Cs<sub>3</sub>Y<sub>2</sub>Br<sub>9</sub> in R-3c / r²SCAN and r²SCAN+rVV10 / ε<sub>∞</sub> 3.12 / ionic contribution to the dielectric constant 3.78 / n 1.77 / birefringence 0.005 / optical reflectivity at photon energies below E<sub>g</sub> 0.077 / electronic part of the polarisability (α<sub>el</sub>) 49.9 Å³ per formula unit
HgBeS<sub>2</sub> in I-42d / HSE06 / ε<sub>∞</sub> 6.28 / n 2.51 / birefringence 0.127 / optical reflectivity at photon energies below E<sub>g</sub> 0.185 / electronic part of the polarisability (α<sub>el</sub>) 11.7 Å³ per formula unit
V2O5 in P-1 / HSE06 / ε<sub>∞</sub> 4.35 / n 2.08 / birefringence 0.580 / optical reflectivity at photon energies below E<sub>g</sub> 0.124 / electronic part of the polarisability (α<sub>el</sub>) 12.0 Å³ per formula unit [measured: V2O5 (Pmmn): electronic permittivity 4, refractive index 2.42]
Ag<sub>2</sub>MnF<sub>5</sub> in C2/c / r²SCAN+U and HSE06 / ε<sub>∞</sub> 2.76 / ionic contribution to the dielectric constant 4.61 / n 1.66 / birefringence 0.080 / optical reflectivity at photon energies below E<sub>g</sub> 0.062 / electronic part of the polarisability (α<sub>el</sub>) 9.78 Å³ per formula unit
magnesium fluorosilicate in R-3 / r2SCAN / ε<sub>∞</sub> 1.89 / ionic contribution to the dielectric constant 2.47 / n 1.37 / birefringence 0.001 / optical reflectivity at photon energies below E<sub>g</sub> 0.025 / electronic part of the polarisability (α<sub>el</sub>) 4.90 Å³ per formula unit
SrGa<sub>2</sub>Se<sub>2</sub>S<sub>2</sub> in Cccm / r²SCAN and r²SCAN+rVV10 / ε<sub>∞</sub> 5.32 / ionic contribution to the dielectric constant 3.92 / n 2.31 / birefringence 0.339 / optical reflectivity at photon energies below E<sub>g</sub> 0.156 / electronic part of the polarisability (α<sub>el</sub>) 24.7 Å³ per formula unit
Mg<sub>2</sub>ZnN<sub>2</sub> in C2/m / r2SCAN / ε<sub>∞</sub> 5.31 / ionic contribution to the dielectric constant 5.85 / n 2.30 / birefringence 0.370 / optical reflectivity at photon energies below E<sub>g</sub> 0.156 / electronic part of the polarisability (α<sub>el</sub>) 9.33 Å³ per formula unit
Na<sub>2</sub>BaPbO<sub>4</sub> in I-42m / r2SCAN / ε<sub>∞</sub> 3.72 / ionic contribution to the dielectric constant 9.67 / n 1.93 / birefringence 0.001 / optical reflectivity at photon energies below E<sub>g</sub> 0.100 / electronic part of the polarisability (α<sub>el</sub>) 15.0 Å³ per formula unit
W<sub>3</sub>Se<sub>4</sub>S<sub>2</sub> in P-6m2 / HSE06 / ε<sub>∞</sub> 10.6 / n 3.25 / birefringence 1.389 / optical reflectivity at photon energies below E<sub>g</sub> 0.280 / electronic part of the polarisability (α<sub>el</sub>) 33.3 Å³ per formula unit
BiHg3SeS3Br in P63mc / r2SCAN / ε<sub>∞</sub> 7.66
strontium metaphosphate in P2<sub>1</sub>/c / r2SCAN / ε<sub>∞</sub> 2.45 / ionic contribution to the dielectric constant 3.94 / n 1.57 / birefringence 0.012 / optical reflectivity at photon energies below E<sub>g</sub> 0.049 / electronic part of the polarisability (α<sub>el</sub>) 9.95 Å³ per formula unit [measured: SrP2O6 (amorphous): refractive index 1.5591 (at 546.06 nm, melt-quenched glass)]
lithium nitride hydride in I4<sub>1</sub>/a / HSE06 / ε<sub>∞</sub> 4.38 / n 2.09 / birefringence 0.122 / optical reflectivity at photon energies below E<sub>g</sub> 0.125 / electronic part of the polarisability (α<sub>el</sub>) 7.26 Å³ per formula unit
NaCuO in I4/mmm / r2SCAN / ε<sub>∞</sub> 4.35 / ionic contribution to the dielectric constant 2.05 / n 2.09 / birefringence 0.216 / optical reflectivity at photon energies below E<sub>g</sub> 0.124 / electronic part of the polarisability (α<sub>el</sub>) 5.62 Å³ per formula unit
chromium tetrafluoride in C2/c / HSE06 / ε<sub>∞</sub> 2.69 / n 1.64 / birefringence 0.045 / optical reflectivity at photon energies below E<sub>g</sub> 0.059 / electronic part of the polarisability (α<sub>el</sub>) 5.03 Å³ per formula unit
Mg<sub>3</sub>InGaO<sub>6</sub> in R3m / r2SCAN / ε<sub>∞</sub> 3.33 / ionic contribution to the dielectric constant 5.11 / n 1.82 / birefringence 0.053 / optical reflectivity at photon energies below E<sub>g</sub> 0.085 / electronic part of the polarisability (α<sub>el</sub>) 13.5 Å³ per formula unit
strontium selenite in P2<sub>1</sub>/c / r2SCAN / ε<sub>∞</sub> 3.10 / ionic contribution to the dielectric constant 4.97 / n 1.76 / birefringence 0.118 / optical reflectivity at photon energies below E<sub>g</sub> 0.076 / electronic part of the polarisability (α<sub>el</sub>) 7.87 Å³ per formula unit
doubly ordered perovskite NaYNiWO<sub>6</sub> / r²SCAN+U and HSE06 / ε<sub>∞</sub> 4.28 / ionic contribution to the dielectric constant 11.4 / n 2.07 / birefringence 0.059 / optical reflectivity at photon energies below E<sub>g</sub> 0.121 / electronic part of the polarisability (α<sub>el</sub>) 14.1 Å³ per formula unit
La<sub>3</sub>Ga<sub>5</sub>NbO<sub>14</sub> in C2 / r²SCAN and HSE06 / ε<sub>∞</sub> 3.82 / n 1.95 / birefringence 0.064 / optical reflectivity at photon energies below E<sub>g</sub> 0.104 / electronic part of the polarisability (α<sub>el</sub>) 35.3 Å³ per formula unit / maximum polar-mode LO frequency ω<sub>LO</sub> 746 cm^-1
molybdenum disulphide in P-6m2 / r²SCAN and r²SCAN+rVV10 / ε<sub>∞</sub> 11.2 / ionic contribution to the dielectric constant 0.08 / n 3.34 / birefringence 1.528 / optical reflectivity at photon energies below E<sub>g</sub> 0.291 / electronic part of the polarisability (α<sub>el</sub>) 10.3 Å³ per formula unit [measured: MoS2 (2H, P63/mmc): electronic permittivity 15.2 (in the basal plane, infrared reflectivity); MoS2 (hexagonal, P63/mmc): refractive index 4.7 (at 589 nm, single value for anisotropic crystal); MoS2 (layered, uniaxial, P63/mmc): size of the birefringence 1.34 (at 1550 nm, optically negative, spectroscopic ellipsometry)]
gadolinium borate in C2/c / r²SCAN and HSE06 / ε<sub>∞</sub> 3.32 / ionic contribution to the dielectric constant 8.67 / n 1.82 / birefringence 0.015 / optical reflectivity at photon energies below E<sub>g</sub> 0.085 / electronic part of the polarisability (α<sub>el</sub>) 5.89 Å³ per formula unit [measured: GdBO3 (phase not stated): refractive index 1.822 (at 589 nm, middle principal value)]
CsK<sub>2</sub>AuO<sub>2</sub> in Pnma / r2SCAN / ε<sub>∞</sub> 3.42 / ionic contribution to the dielectric constant 5.01 / n 1.85 / birefringence 0.121 / optical reflectivity at photon energies below E<sub>g</sub> 0.089 / electronic part of the polarisability (α<sub>el</sub>) 15.2 Å³ per formula unit
YAgP<sub>2</sub>S<sub>6</sub> in P-31c / r²SCAN and r²SCAN+rVV10 / ε<sub>∞</sub> 5.54 / ionic contribution to the dielectric constant 3.84 / n 2.35 / birefringence 0.406 / optical reflectivity at photon energies below E<sub>g</sub> 0.163 / electronic part of the polarisability (α<sub>el</sub>) 32.2 Å³ per formula unit
Sr<sub>5</sub>P<sub>8</sub> in C2/m / r²SCAN and r²SCAN+rVV10 / ε<sub>∞</sub> 7.89 / ionic contribution to the dielectric constant 9.24 / n 2.81 / birefringence 0.012 / optical reflectivity at photon energies below E<sub>g</sub> 0.225 / electronic part of the polarisability (α<sub>el</sub>) 55.4 Å³ per formula unit
cubic dicalcium stannide / HSE06 / ε<sub>∞</sub> 9.72 / n 3.12 / birefringence 0.000 / optical reflectivity at photon energies below E<sub>g</sub> 0.264 / electronic part of the polarisability (α<sub>el</sub>) 19.1 Å³ per formula unit